Calculated properties

Formula; Symmetry; Method; Enthalpy of formation [eV/atom]; experiment
Y-Pt compound YPt; Cmcm, orthorhombic; r2SCAN; -1.36; YPt (Pnma): formation enthalpy = -208 kJ/mol (powder, direct synthesis calorimetry at 1473 K)
lithium calcium yttrium fluoride LiCaYF₆; P3̄, trigonal; r2SCAN; -4.10; -
Fr₂Rb₂OBr₂; I4/mmm, tetragonal; r2SCAN+rVV10; -1.63; -
nickel iridium oxide NiIrO₄; I4₁md, tetragonal; r2SCAN+U; -0.99; -
tungsten beryllium phosphide WBeP₂; R3m, rhombohedral; r2SCAN; -0.24; -
ruthenium aluminum silicide Ru₂AlSi; Fm3̄m, cubic; PBE; -0.69; -
HfMoC; P3m1; PBEsol; -0.47; -
CsRb(BH4)2; R-3m; r2SCAN; -0.46; -